Computed values

crystal, space group, case, method, remark, result, expt.
IrPt₄, I4/m, +2% uniaxial strain parallel to [110], vdW-DF-cx, -, theoretical band gap 0.00 eV, -
BaMgSbF, P4/nmm, T = 600 K, r2SCAN+rVV10, -, lattice thermal conductivity within one 100 nm grain (a) 1.9 W/(m K); lattice thermal conductivity within one 100 nm grain (b) 1.9 W/(m K); lattice thermal conductivity within one 100 nm grain (c) 1.1 W/(m K), -
Pd2SeS3, P21, -, r²SCAN, -, volume 20.9 Å³/atom, -
Na2AlRh2O6, C2/m, -, r²SCAN, -, energy above hull 24 meV/atom; cohesive energy 4.83 eV/atom; density 5.08 g/cm³, -
YAlIrO₆, P-31c, -, r²SCAN, -, field gradient Vzz (O) 7.21 ×10²¹ V/m²; field gradient's asymmetry (O) 0.05; quadrupole coupling size (O) 4.46 MHz; highest NQR line (O) 1.34 MHz, -
BaCaCuGe, R3m, -, r²SCAN, -, resistivity from phonons at 300 K (in the basal plane) 53.45 μΩ cm; resistivity from phonons at 300 K (along c) 155.8 μΩ cm; electron-phonon coupling constant λ 0.395; electrons' mean free path at 300 K 4.155 nm, -
Ba₂ZnGe₂OS₆, P-42₁m, -, r²SCAN, -, hole mass (in the ab plane) 2.2 m_e; hole mass (along c) 17 m_e, -
Y₂RuCo₃, R-3m, -, HSE06, -, elastic constant C44 -162.8 GPa; largest spin moment on one atom 2.071 μB, -
Tb₂Co₂I, P6₃/mmc, -, r²SCAN, -, nearest neighbours (Co–Co) 2.31 Å; nearest neighbours (Tb–Co) 2.87 Å; nearest neighbours (Tb–I) 3.37 Å, -
C₁₂H₁₃ClN₂O₄, P2₁, -, HSE06, -, theoretical least direct gap 4.01 eV; theoretical band gap with spin-orbit coupling 3.87 eV, -
HfZrO4, I41/a, -, r²SCAN, -, electron mass (in the ab plane) 0.74 m_e; electron mass (along c) 2.5 m_e, -
BaCa₂MgSi₂O₈, P-3, -, r²SCAN, -, formation energy -3.27 eV/atom, -
LiAgO, I4/mmm, -, r²SCAN, -, shear modulus 25 GPa; Young's modulus 69 GPa, -
Ba₂CdS₃, Pnma, "strontium on the barium site (Sr_Ba) (10-fold site), on 1 of 16 sublattice sites", vdW-DF3-opt1, doubtful: it includes the strain energy of another functional's geometry, substitution energy 0.19 eV, -
ScAuGaAl, Pmmm, -, r²SCAN, -, mean Bader charge (Sc) 1.49 e; mean Bader charge (Au) -1.67 e; mean Bader charge (Ga) -0.52 e; mean Bader charge (Al) 0.70 e, -
D03 LaMg₃, -, -, r²SCAN, -, formation energy -0.15 eV/atom, formation enthalpy = -12.9 kcal/mol (298 K)
Se₃Te₂, Cc, "(001) biaxial strain, ε∥ = +3.6%, ε⊥ = 0", MGGAC, doubtful, hole mass (harmonic mean over directions) 0.940 m_e, -
FeB4, Pnnm, -, "r2SCAN+DMFT at 600 K with a fixed double counting, paramagnetic", -, paramagnet's gap by DMFT 0.0 eV; mass enhancement by DMFT 1.20; largest instantaneous local moment along one axis by DMFT 1.57 μB; paramagnet's largest lasting local moment along one axis by DMFT 0.10 μB, "band gap = 0 eV (a metal, no gap)"
antifluorite K₂S(111) with a face-centered cubic Ag(111) overlayer, -, -, r2SCAN+rVV10 with HSE06 band edges, this method failed a lab check: a barrier's change between two metals on one substrate, electron barrier 2.33 eV; hole barrier 1.03 eV, -
MnCr2O4, Fd-3m, at 300 K, r2SCAN+U, -, lattice thermal conductivity 36 W/(m K); isotopically pure lattice thermal conductivity 36 W/(m K); lattice thermal conductivity in 100 nm grains 16 W/(m K); lattice thermal diffusivity 13 mm²/s; isochoric heat capacity 2.82 MJ/(m³ K); heat capacity weighted anharmonic linewidth percent of frequency 0.51, -
SrIn(BF4)F2, P1, -, r2SCAN+rVV10, -, exfoliation energy 11.3 meV/Å²; exfoliation energy 27 meV/atom; exfoliation energy without relaxing the layer 16.3 meV/Å²; layer step in vacuum level 1.02 eV, -
Ba₃BiO, Pm-3m, -, r2SCAN+rVV10, -, volume 31.7 Å³/atom, -
Li₃AlP₂, Ibam, -, HSE06, -, volume 16.2 Å³/atom, -
HfCr₃Pt₁₂, P4/mmm, -, r²SCAN, -, states at the Fermi level 1.16 per eV per atom, -
NaRuBr₆, P4₂/m, -, r2SCAN+rVV10, -, mean electron effective mass 4.60 m_e, -
CdAlSbTe, R3m, nitrogen on the tellurium site (N_Te), r2SCAN+rVV10 with HSE06 band edges, -, transition level above valence band (0/-1) 0.05 eV; transition level below conduction band (0/-1) 1.73 eV, -
ScFe₄B₄, P4₂/n, -, r²SCAN, -, mean Bader basin volume (Sc) 10.8 Å³; mean Bader basin volume (Fe) 10.4 Å³; mean Bader basin volume (B) 9.5 Å³, -
YbAgBi, P6₃mc, -, r2SCAN+rVV10, -, states at the Fermi level per eV per atom of its element (Yb 5d) 0.15; states at the Fermi level per eV per atom of its element (Yb 4f) 0.21; states at the Fermi level per eV per atom of its element (Ag 4d) 0.019; states at the Fermi level per eV per atom of its element (Bi 6s) 0.005; states at the Fermi level per eV per atom of its element (Bi 6p) 0.087, -
Mg₃MoN₄, Pmn2₁, "iron on the magnesium site (Fe_Mg), Wyckoff position 4b (0.25, 0.33, 0.5), chemical potentials fixed by the host's decomposition products", r2SCAN with HSE06 band edges, -, formation energy with Fermi level at valence band top (charge 0) 1.74 eV; formation energy with Fermi level at valence band top (charge -1) 5.49 eV, -
YScCuZn, F-43m, -, r²SCAN, -, mean Bader basin volume (Y) 16.1 Å³; mean Bader basin volume (Sc) 12.9 Å³; mean Bader basin volume (Cu) 24.7 Å³; mean Bader basin volume (Zn) 25.4 Å³, -
K₂ThSnS₄, P2/m, -, r2SCAN+rVV10 shifted to the HSE06 gap, -, theoretical onset above band gap 0.90 eV; onset of direct absorption at 10 per μm 3.11 eV; direct absorption at 589 nm 0.00 per μm; efficiency of an ideal solar cell 0.5 μm thick by direct absorption 5.4 %, -
C₉H₉ClCuN₅, P-1, "(100)-oriented surface, terminated by H (out of CNH) over C (out of CH), 2 H (out of C₂H₃), C₂H (out of C₂H₃), H (out of CH), C, CN (out of CNH) and N", r2SCAN+rVV10, -, surface energy 0.16 J/m2, -